Experiment gives InN (P63mc) a linear thermal expansion coefficient of 3.8 10⁻⁶/K (wurtzite, 298 K), a linear thermal expansion coefficient of 3.8 10⁻⁶/K (in the basal plane, 295 K), a linear thermal expansion coefficient of 2.9 10⁻⁶/K (wurtzite, along c, 300 K) and a heat capacity of 41.2 J/(mol K) (298 K).
Task: estimate the PBEsol result for InN.
Answer: lowest zone-center optical phonon frequency (negative if imaginary) 83.71 cm^-1, mean linear expansion coefficient α at 300 K 3.817 ppm/°C, CTE perpendicular to c at 300 K 3.908 ppm/°C, linear expansion coefficient α∥c at 300 K 3.634 ppm/°C, Grüneisen parameter at 300 K 0.735 and heat capacity Cp at 300 K 39.32 J/(mol K)

Task: estimate the PBEsol, harmonic result for hexagonal HfHgZn (space group P6₃/mmc).
Answer: top-to-bottom frequency ratio of the lowest-lying gap in the PBEsol phonon spectrum (1 when there is no gap) 1.17, PBEsol zero-point energy 20.6 meV atom⁻¹ and vibrational entropy at 298 K (PBEsol) 131.7 J/(mol K)

Q: What does PBEsol, harmonic give for tetragonal Ge₂C (space group I4₁/amd) (element: Ge)?
A: The top-to-bottom frequency ratio of the lowest-lying gap in the PBEsol phonon spectrum (1 when there is no gap) is 1.62, the PBEsol zero-point energy is 58.7 meV atom⁻¹, the vibrational entropy at 298 K (PBEsol) is 68.7 J/(mol K), the harmonic Cv(298 K) from PBEsol is 59.7 J/(mol K), the average Ge vibrational frequency (PBEsol) is 205 cm^-1 and the one-dimensional root mean square displacement of germanium atoms at 298 K (PBEsol) is 0.082 angstrom.

Task: estimate the a learned potential, harmonic, at constant volume, on a structure that the potential relaxed and DFT didn't result for monoclinic YBO₃ (space group C2/c).
Answer: harmonic vibrational heat capacity at T = 298 K using a machine-learning force field (MLFF) 76.5 J/(mol K)

Task: estimate the PET-OMAD-S (machine-learned potential) result for cubic perovskite YRh₃B.
Answer: lowest zone-center optical phonon frequency (negative if imaginary) 122.1 cm^-1, mean linear expansion coefficient α at 300 K 7.509 ppm/°C, Grüneisen parameter at 300 K 1.665, heat capacity Cp at 300 K 110.00 J/(mol K) and absolute entropy at 298.15 K 145.05 J/(mol K)

Task: estimate the PBEsol result for D022 NbAl₃.
Answer: absolute entropy at 298.15 K 89.28 J/(mol K)

Task: estimate the a learned potential, harmonic, at constant volume, on a structure that the potential relaxed and DFT didn't result for Li2NiSi (space group F-43m) (element: Si).
Answer: harmonic vibrational heat capacity at T = 298 K using a machine-learning force field (MLFF) 81.6 J/(mol K)

When AlH3 (R-3c) is measured, the standard entropy is 7.18 cal/(mol K) (298 K).
Q: What does PET-OMAD-S (machine-learned potential) give for rhombohedral AlH₃ (space group R3̄c)?
A: The absolute entropy at 298.15 K is 32.928 J/(mol K).

Task: estimate the PBEsol result for NaInSe2 (space group R-3m).
Answer: lowest zone-center optical phonon frequency (negative if imaginary) 93.43 cm^-1, mean linear expansion coefficient α at 300 K 19.98 ppm/°C, CTE perpendicular to c at 300 K 16.36 ppm/°C, linear expansion coefficient α∥c at 300 K 27.24 ppm/°C, Grüneisen parameter at 300 K 1.464 and heat capacity Cp at 300 K 99.12 J/(mol K)

Task: estimate the PBEsol, quasi-harmonic to first order, at constant pressure, with the electrons' part, if any result for tetragonal Zr₃Si₂ (space group P4/mbm).
Answer: constant-pressure heat capacity at 300 K calculated with PBEsol 115.5 J/(mol K)

Task: estimate the PET-OMAD, quasi-harmonic to first order, at constant pressure (on a structure that the potential relaxed and DFT didn't) result for NbIrPb (space group F-43m).
Answer: heat capacity at constant pressure at 300 K by a learned potential 72.6 J/(mol K)

Q: What does PBEsol, quasi-harmonic to first order, at constant pressure, with the electrons' part, if any give for tetragonal Pt₃Ag₃In₈Al₄ (space group P4/mmm)?
A: The constant-pressure heat capacity at 300 K calculated with PBEsol is 446 J/(mol K).